Simulation summary

self-consistent phonons (a learned potential corrected by r²SCAN, on DFT's structure as the potential relaxed it when warm) predicts that CuScTeS (P21/m) (temperature: 300) has a minimum static SCPH frequency in the supercell at room temperature with a machine-learned potential corrected to r2SCAN of 24 cm-1, a static frequency of the softest cell-doubling mode at room temperature (SCPH, r2SCAN-corrected potential) of 30 cm-1, a static frequency of the lowest Γ-point optical phonon at room temperature from SCPH with an r2SCAN-corrected potential of 70 cm-1, an anharmonicity measure σ including zero-point motion at room temperature from SCPH with an r2SCAN-corrected potential of 0.27, an equilibrium volume at room temperature (SCPH, r2SCAN-corrected MLIP) of 23.91 Å3/atom and a F_vib(300 K, SCPH, r2SCAN-corrected MLIP) of -23.6 meV/atom.
r2SCAN gives CsKMg2F6 (Fm-3m) a theoretical band gap of 7.8 eV.
r2SCAN predicts that AgCa2YS4 (P2/m) has a mean atomic volume of 22 Å3/atom.
r²SCAN+U gives NiF3 (P312) a mean atomic volume of 10 Å3/atom.
GFN1-xTB (tight binding) gives SnSi2 (P3m1) a mean atomic volume of 25 Å3/atom.
r2SCAN gives Li2MoO4 (Fd-3m) a mean atomic volume of 11 Å3/atom. In the lab, Li2MoO4 (R-3) shows a volume of 13.49 Å³/atom (150 K, diffraction).
PBEsol gives NiSi3P4 (I-42m) (-4.5% biaxial strain in the (001) plane) a lowest Γ-point phonon frequency excluding acoustic modes (imaginary reported as negative) of 122.5 cm-1.
PBEsol+DMFT at 600 K gives FeGa2 (I-42d) (double counting: following, kelvin: 600) a share of the density of states projected onto magnetic ions at the poorer gap edge in dynamical mean-field theory (0 if there is no gap or a wide band sets it) of 0.0 %.
PBEsol predicts that LiRuGa2 (Fm-3m) has a K0 of 132 GPa.
PET-MAD-S 1.6 (machine-learned potential) gives hcp Re (+3% (10-10) biaxial strain) an energy relative to the unstrained structure of 42.21 meV/atom and an average of the two in-plane principal stresses (tension taken as positive) of 15.86 GPa.
PBEsol with the coupling to phonons gives SrSn2 (R-3m) a linear specific heat coefficient of 1.45 mJ/(mol K²).
r²SCAN+rVV10 gives GeTe (P41) (without spin polarization) a calculated density of 6.20 g cm⁻³ and an energy of cohesion of 3.32 eV/atom. As measured, GeTe (R3m) has a density of 6.14 g/cm³ and a cohesive energy of 589 kJ/mol (heats of formation).
r2SCAN gives BaAg2Sc2S5 (P4/mmm) a calculated density of 4.06 g cm⁻³, an E_compound − E_competing phases of 172 meV/atom and an energy of cohesion of 4.53 eV/atom.
r2SCAN gives BaRh2Zn3 (Cmcm) a mean atomic volume of 19 Å3/atom.
PBEsol predicts that RbLuS2 (R-3m) (constrained to the KLuS2 lattice) has a conduction-band effective mass of 0.45 m_e.
HSE06 gives RbInW2O8 (P-3m1) a mean atomic volume of 19 Å3/atom. When it is measured, the volume is 18.70 Å³/atom (diffraction).
r²SCAN+U predicts that Ba2CoRhO6 (Fm-3m) has a highest magnetic moment on any atom of 2.70 μB, a magnetisation μ0M of 0.54 T, a magnitude of the spin polarisation of the Fermi-level density of states of 100 % and a lowest energy among non-FM spin configurations, referenced to FM of 28 meV per magnetic atom.
r2SCAN gives BaCdSb2 (I4/mmm) (-4.5% biaxial strain parallel to (001), zero out-of-plane strain) an energy relative to the unstrained structure of 50.25 meV/atom and an average of the two in-plane principal stresses (tension taken as positive) of -6.061 GPa.
r²SCAN+rVV10, for the best-conducting or the mean polarisation gives CsTlC4 (Immm) a lowest plasmon excitation energy (polarization-averaged or polarized along the best-conducting direction) of 3.19 eV.
PET-OMat-S (machine-learned potential) gives BeZnS2 (P-4m2) a G_Hill of 45.45 GPa, an E_VRH of 114.6 GPa, an elastic constant C11 of 146.7 GPa, an elastic constant C12 of 30.15 GPa, an elastic constant C13 of 60.00 GPa and an elastic constant C33 of 125.1 GPa.
PBEsol predicts that SrSn2Si2 (P-3m1) has an out-of-plane (c-axis) ρλ product of 59.76 10⁻¹⁶ Ω m².
r2SCAN gives MgCO3 (R32) a mean atomic volume of 10 Å3/atom. Experiment gives MgCO3 (R-3c) a volume of 9.29 Å³/atom (diffraction).
r2SCAN predicts that Ba3NiCu2 (C2/m) has a calculated density of 4.73 g cm⁻³ and an energy of cohesion of 3.10 eV/atom.
r²SCAN+rVV10 predicts that SrHF (F-43m) has a calculated density of 3.69 g cm⁻³, an E_compound − E_competing phases of 25 meV/atom and an energy of cohesion of 4.18 eV/atom.
r2SCAN gives Mo an electronic DOS in a window of about ±0.2 eV centered on the Fermi energy of 0.565 states/eV per atom, a ⟨vF⟩ of 8.282 10⁵ m/s, a polarization-averaged intraband plasma energy of 8.673 eV and an orientationally averaged ρλ figure of merit of 6.240 10⁻¹⁶ Ω m². As measured, it has a plasma energy of 5.78 eV (from infrared Drude fit, optical). As measured, Mo (Im-3m) has a product of resistivity and mean free path of 7.7 10⁻¹⁶ Ω m² (film, 295 K, by Fuchs' model, Fuchs-Sondheimer fit of resistivity against thickness).
r2SCAN gives GdNiSi2 (Cmcm) a highest magnetic moment on any atom of 7.08 μB, a magnetisation μ0M of 0.00 T, a magnitude of the spin polarisation of the Fermi-level density of states of 0.0 % and a lowest energy among non-FM spin configurations, referenced to FM of -7 meV per magnetic atom.
PBE gives orthorhombic Ga2Se3 (Imm2) a mean atomic volume of 26 Å3/atom. In experiments on Ga2Se3 (Cc), the volume is 24.56 Å³/atom (diffraction).
HSE06 gives Nd3AgSiSe7 (P63) (remark: 4f levels left out) a theoretical min. direct gap of 2.38 eV.
AM05 gives rock-salt CdTe (Fm-3m) an electronic DOS in a window of about ±0.2 eV centered on the Fermi energy of 0.475 states/eV per atom, a ⟨vF⟩ of 5.715 10⁵ m/s and an E − EZB of 162.7 meV/atom.
r2SCAN predicts that GdMn2B6 (Immm) has a highest magnetic moment on any atom of 7.00 μB, a magnetisation μ0M of 0.00 T, a magnitude of the spin polarisation of the Fermi-level density of states of 0.0 % and a lowest energy among non-FM spin configurations, referenced to FM of -120 meV per magnetic atom.
PET-OMAD-S (machine-learned potential) predicts that TaW (Cmmm) ([100] axis strained uniaxially by +3%) has an energy relative to the unstrained structure of 7.707 meV/atom and an applied uniaxial stress (σ > 0 for tension) of 5.179 GPa.
r²SCAN+rVV10 gives LuSeBr (Pmmn) a calculated density of 6.37 g cm⁻³, an E_compound − E_competing phases of -2 meV/atom and an energy of cohesion of 5.01 eV/atom.